{"formula": "film of CdSe (10-10) (P6_3mc) on Ag2BaGeS4 (001) (I-42m)", "xc": "r2SCAN+rVV10", "work of separation [J/m²]": 0.504, "shortest distance across [Å]": 2.66, "interface dipole [eV]": 0.495}
{"formula": "Nb2S9", "sg": "P-1", "xc": "r2SCAN + spin-orbit coupling", "remark": "The undoped crystal's own electrons and holes change the coefficient by 10 μV/K or more up to 10¹⁸ per cm³ at 900 K, and the second set's often at heavier doping and lower temperature too. Those values hang on the gap, and on giving electrons and holes the same relaxation time. r2SCAN usually makes a gap too narrow. HSE06 gives these bands a gap of 2.04 eV", "undoped Seebeck coefficient (best conducting, 600 K) [μV/K]": -685, "undoped Seebeck coefficient (best conducting, 900 K) [μV/K]": -467, "undoped Seebeck coefficient (second, 600 K) [μV/K]": -517, "undoped Seebeck coefficient (second, 900 K) [μV/K]": -398}
{"formula": "Ba3LuO9Ru2", "sg": "P6_3/mmc", "xc": "r²SCAN", "formation energy [eV per atom]": -2.53}
{"formula": "HfZr3Nb", "sg": "P-1", "xc": "r²SCAN", "states at the Fermi level [per eV per atom]": 1.17}
{"formula": "B4S7Sr", "sg": "Pmn2_1", "xc": "r²SCAN", "remark": "signs depend on the cell's orientation", "piezoelectric stress coefficient (e15) [C/m²]": 0.05, "piezoelectric stress coefficient (e24) [C/m²]": 0.02, "piezoelectric stress coefficient (e31) [C/m²]": -0.01, "piezoelectric stress coefficient (e32) [C/m²]": -0.02, "piezoelectric stress coefficient (e33) [C/m²]": 0.19}
{"formula": "RhZn8", "sg": "I4/mmm", "xc": "r²SCAN", "shear modulus [GPa]": 35.5, "Young's modulus [GPa]": 96.7, "Poisson ratio": 0.36, "density [g/cm³]": 8.40, "hydrostatic bulk modulus [GPa]": 115, "universal anisotropy index": 2.7}
{"formula": "Au3Ge4Sr2Zn", "sg": "P-4m2", "xc": "r²SCAN", "states at the Fermi level [per eV per atom]": 0.33}
{"formula": "Se2Zr", "sg": "R-3m", "case": "atomically thin sheet, 1 monolayer", "xc": "TASK", "surface electron affinity [eV]": 4.79, "measured": "Se2Zr (P-3m1): surface electron affinity = 5.02 eV ((001) face, photoemission threshold minus known band gap)"}
{"formula": "tetragonal NiO6Sr2W", "case": "(101) slab, a half-occupied layer of Ni termination above O", "xc": "r2SCAN+U", "moment within spheres of topmost atoms (Ni) [μB]": 1.52}
{"formula": "AgPd2Pt9", "sg": "P4/mmm", "xc": "r²SCAN", "nearest neighbours (Pd–Pt) [Å]": 2.77, "nearest neighbours (Pt–Pt) [Å]": 2.77, "nearest neighbours (Pt–Ag) [Å]": 2.78}
{"formula": "Bi3O6Sc", "sg": "R-3", "case": "O vacancy (V_O), Wyckoff site 18f, x = 0.05, y = 0.2, z = 0.39", "xc": "HSE06", "remark": "further charges may be stable", "transition level above valence band (+2/0) [eV]": 2.10, "transition level below conduction band (+2/0) [eV]": 1.36}
{"formula": "Ga2MoTi3", "sg": "P-3m1", "xc": "GGA-PBEsol", "magnetic moment [μB per atom]": 0.00}
{"formula": "Ce2K2PuSe6", "sg": "C2/m", "xc": "r2SCAN+rVV10", "states at Fermi level with spin-orbit coupling [per eV per atom]": 1.28}
{"formula": "Br3SbSr3", "sg": "Pmma", "case": "(100) slab", "xc": "r²SCAN", "surface energy [J/m²]": 0.25}
{"formula": "CoNi3", "sg": "I4/mmm", "xc": "r²SCAN", "density of states within about 0.2 eV of the Fermi level [states/eV per atom]": 0.996, "spin polarisation near the Fermi level [%]": -71.66, "largest spin moment on one atom [μB]": 1.951, "measured": "CoNi3 (Fm-3m): ordered moment = 1.9 μB (for Co, neutron diffraction)"}
{"formula": "8H perovskite Ba4NaO12Ru3", "xc": "r²SCAN", "energy above hull [meV/atom]": 0.0, "cohesive energy [eV/atom]": 5.25, "density [g/cm³]": 6.31}
{"formula": "C4H8AgNO2S", "sg": "P212121", "xc": "r2SCAN+rVV10", "formation energy [eV per atom]": -0.34}
{"formula": "AlNiRuY2", "sg": "Imm2", "xc": "r²SCAN", "resistivity times mean free path along worst axis [×10⁻¹⁶ Ω m²]": 31.3}
{"formula": "CaFeO6RaSr", "sg": "F-43m", "xc": "OFR2", "volume [Å³ per atom]": 13.6}
{"formula": "Br6CrY", "sg": "C2", "xc": "r2SCAN+U+rVV10", "magnetic moment [μB per atom]": 0.38}
{"formula": "α-Ca2O7P2", "xc": "r²SCAN", "electron Frohlich coupling": 3.10, "electron polaron binding [meV]": 182, "electron polaron mass [m_e]": 1.0, "hole Frohlich coupling": 15.9, "mean longitudinal polar phonon [meV]": 56}
{"formula": "Ni2O6SrTe", "sg": "R3", "case": "evaluated at temperature T = 600 K", "xc": "r2SCAN+U", "lattice thermal conductivity (a) [W/(m K)]": 2.5, "lattice thermal conductivity (b) [W/(m K)]": 2.5, "lattice thermal conductivity (c) [W/(m K)]": 2.4}
{"formula": "Ge23N32W", "sg": "R-3m", "xc": "r²SCAN", "shear modulus [GPa]": 160, "Young's modulus [GPa]": 394}
{"formula": "BrH phase III", "case": "at 1.5 GPa", "xc": "HSE06+D3", "lowest optical phonon at the zone centre (negative if imaginary) [cm⁻¹]": 51.10}